When the V_As-Te_As complex in CuAu-I ordered In0.5Ga0.5As (alloy in an ordered configuration) is calculated with HSE, the metastable transition level above valence band (+1/0) is 0.53 eV and the metastable transition level below conduction band (+1/0) is 0.10 eV.
When tetragonal MgNb2O6 [P42/mnm] is calculated with derived from HSE06, and from the study of self-trapping (r2SCAN, with the carrier's self-interaction removed), with any spin-orbit correction, the computed band gap, with any spin-orbit shift, less the depth of the self-trapped electron's level is 2.18 eV.
When orthorhombic MgF2 [Cmce] is calculated with GLLB-SC, the mean electron effective mass is 0.63 electron masses.
We ran MEAM (force field) on omega-phase Ti (uniaxial strain ∥ [0001]: +0.75%) and found that its volume is 17.8 Å³ per atom. In the lab, unstrained Ti (P63/mmc) shows a volume of 17.66 Å³/atom (diffraction).
When luzonite-type Ga0.75Al0.25As is calculated with r²SCAN, the volume is 22.8 Å³ per atom.
When trigonal LiGe10MoTe8Se4 [P3m1] is calculated with r2SCAN+rVV10, the shear modulus is 27 GPa and the Young's modulus is 66 GPa.
When InYAl [P63/mmc] is calculated with MACE-MPA-0 (machine-learned potential), the elastic constant C44 is 51.69 GPa, the Poisson's ratio (Hill average) is 0.210, the longitudinal speed of sound in a polycrystal is 4.458 km/s, the transverse speed of sound in a polycrystal is 2.702 km/s and the elastic Debye temperature is 309.9 K.
When monoclinic RbCeCl5 [C2/c] is calculated with r2SCAN+rVV10 shifted to the HSE06 gap, the onset of direct absorption at 1 per μm is 3.00 eV, the computed onset above band gap is 0.05 eV, the onset of direct absorption at 10 per μm is 3.21 eV, the direct absorption at 589 nm is 0.00 per μm and the efficiency of an ideal solar cell 0.5 μm thick by direct absorption is 4.5 %.
We ran r2SCAN with HSE06 band edges on a N_O center in orthorhombic SrTiO3 [Imma] (on the 8g position, fractional coordinates 0.25, 0.51, 0.25) (remark: further charges may be stable; By its imaginary polar vibration the perfect crystal would distort at 0 K, and these numbers are for the undistorted form) and found that its transition level above valence band (+3/+2) is 1.11 eV, its transition level below conduction band (+3/+2) is 2.27 eV, its transition level above valence band (+2/-1) is 1.50 eV and its transition level below conduction band (+2/-1) is 1.88 eV.
When tetragonal Sr2Mg4AgAu3 [P-4m2] is calculated with r²SCAN, the nearest neighbours (Mg–Au) is 2.67 Å, the nearest neighbours (Mg–Ag) is 2.70 Å and the nearest neighbours (Sr–Ag) is 3.52 Å.
When monoclinic PuO2(SO4) [P21/c] is calculated with r2SCAN+U, the nearest neighbours (S–O) is 1.47 Å and the nearest neighbours (Pu–O) is 1.72 Å.
When LiCuIn2Te4 [I-4] is calculated with HSE, the computed band gap is 1.57 eV.